First-principles data

At the GGA-PBEsol level, Co2Mo2W3Sc4Li2Na (P4/mmm) (remark: the magnetic order is undecided) shows a largest atomic moment of 0.43 μB, a magnetisation of 0.00 T, a size of the spin polarisation at Fermi level of 0.00 % and a lead of parallel spins over the best other order of 0.0 meV per magnetic atom.

According to r²SCAN, the hafnium zirconium carbide HfZr4C4 (I4/m) has a density of 7.54 g/cm³, an energy above competing phases of 36 meV/atom, a cohesive energy of 7.56 eV/atom and a states at Fermi level of 0.24 per eV per atom.

In the lab, undoped In3PAs2 (alloy, F-43m) shows a band gap of 0.7 eV (0 K, transmission edge and photoluminescence). At the HISS level, a neutral As vacancy (site 1 of 4) in In3PAs2 (P3m1) (48-atom cell) shows a computed widest gap near the Fermi level of 0.359 eV and a computed gap between filled and empty levels of 0.000 eV.

At the r2SCAN+rVV10 level, the silver bismuth indium sulfide Ag2BiInS4 (Pmn21) shows a band centre from the valence band top (filled shells, In 5s) of -6.85 eV, an electrons per atom (filled shells, In 5p) of 1.6, an electrons per atom (filled shells, S 3p) of 4.8 and a band centre from the valence band top (filled shells, S 3p) of -2.75 eV.